First-principles data

At the r2SCAN+U+rVV10 level, CoGa2Cl8 in C2/c shows a maximum local spin magnetic moment μ_spin within a sphere of 2.68 μ_B. According to DFT-PBEsol, SnGeS4 in I-4 (SL with (m, n) = (1, 1)) has a static k value of 10. At the DFT-r2SCAN level, MgZr4In in Cmmm shows a bulk modulus K of 81 GPa. According to DFT-r2SCAN, NiPt in P2/m has a mean atoms-in-molecules (AIM) basin volume for Ni of 10.5 Å3 and a mean atoms-in-molecules (AIM) basin volume for Pt of 16.2 Å3. According to r2SCAN+rVV10, hafnium titanium silicon yttrium oxide glass (Ti/(Hf+Ti+Si+Y) = 0.21, Si/(Hf+Ti+Si+Y) = 0.11, Y/(Hf+Ti+Si+Y) = 0.1) (remark: a learned potential made the glass) has a harmonic heat capacity at 100 K of 0.138 J/g·K, a harmonic heat capacity at 150 K of 0.210 J/g·K, a harmonic heat capacity at 200 K of 0.267 J/g·K, a harmonic heat capacity at 250 K of 0.311 J/g·K, a harmonic heat capacity at 300 K of 0.344 J/g·K and a harmonic heat capacity at 400 K of 0.387 J/g·K. At the PET-OMat-S (machine-learned potential) level, Al3P2As in I-4m2 ((001) plane strained biaxially by +0.5%) (remark: without LO-TO splitting) shows a highest optical phonon frequency at Γ of 428 cm^-1. At the DFT-HSE06 level, skippenite (Bi2TeSe2) in R-3m shows a theoretical smallest direct gap of 1.40 eV. As measured, Bi2TeSe2 (alloy, R-3m) has a band gap of 0.25 eV (ARPES at 10-80 K). At the DFT-r2SCAN level, Ti4NbRu3 in Pmmm shows a R at λ = 450 nm of 56 %, a R at λ = 550 nm of 60 %, a R at λ = 633 nm of 60 % and a R at λ = 650 nm of 60 %. At the DFT-r2SCAN level, V5Cr in Cmmm shows an electric field gradient Vzz at Cr of 0.51 ×10²¹ V/m², a ηQ(Cr) of 0.17, an abs(CQ) for Cr of 1.86 MHz and a highest ν_NQR(Cr) of 0.932 MHz. According to r2SCAN+rVV10, gallium aluminum zinc oxide glass (Al/(Ga+Al+Zn) = 0.21, Zn/(Ga+Al+Zn) = 0.08) (remark: a learned potential made the glass) has a density (d) of 4.844 g/cm3, an elastic modulus (E) of 122.077 GPa, an average cation coordination number of 4.568, an average distance between bonded atoms of 1.880 Å and a ΔE_form of -2.230 eV atom⁻¹. According to DFT-r2SCAN, YAg2Au4Al in R-3m has a resistivity–mean free path product along the worst axis of 16.4 ×10⁻¹⁶ Ω m². According to HSE06@PBE, a 2D sheet of GeBiSbS4 has a VBM depth below vacuum of 5.9 eV. At the DFT (LDA) level, ZnCdV2O7 in C2 (remark: doubtful) shows a reciprocal of the direction-averaged inverse hole effective mass of 2.269 m0. At the DFT-r2SCAN level, ZrNbB4 in P6/mmm shows a Zr 4d projected DOS at the Fermi level (states/eV per Zr atom) of 0.36, a Nb 4d projected DOS at the Fermi level (states/eV per Nb atom) of 0.62 and a B 2p projected DOS at the Fermi level (states/eV per B atom) of 0.084. At the DFT-r2SCAN level, La5Sc4Ag4 in I4/m shows a saturation magnetization of 0.096 T and a spin polarization of the density of states at the Fermi level of -17 %. At the DFT-PBEsol level, Sc3N2 in R-3m shows a frequency of the lowest Γ-point optical mode (negative values denote imaginary frequencies) of 138.8 cm^-1.